Calculated properties

Q: What does rev-vdW-DF2 give for YNbO₄ in P2/c?
A: The calculated min. direct gap is 3.593 eV.
In the lab, YNbO4 (monoclinic fergusonite, C2/c) shows a band gap of 4.55 eV (powder, UV-vis diffuse reflectance).